Simulation summary

Crystal, Symmetry, System, Theory, Result, experiment
orthorhombic Ca2Si, Pnma, -, "an independent-particle absorption spectrum (r2SCAN+rVV10, shifted to HSE06's gap)", calculated absorption onset relative to the band gap 0.44 eV; Δn at 589 nm 1.169; n(589 nm) 4.56, "Ca2Si (Pnma): refractive index 3.53 (film, transmission and reflection spectra)"
Cu5V2O10, P2_1/c, "gap: HSE06, wavelength: 589, thickness: 30", "an independent-particle absorption spectrum (r2SCAN+U, shifted to HSE06's gap)", calculated absorption onset relative to the band gap 0.13 eV; n(589 nm) 2.35; Δn at 589 nm 0.130, -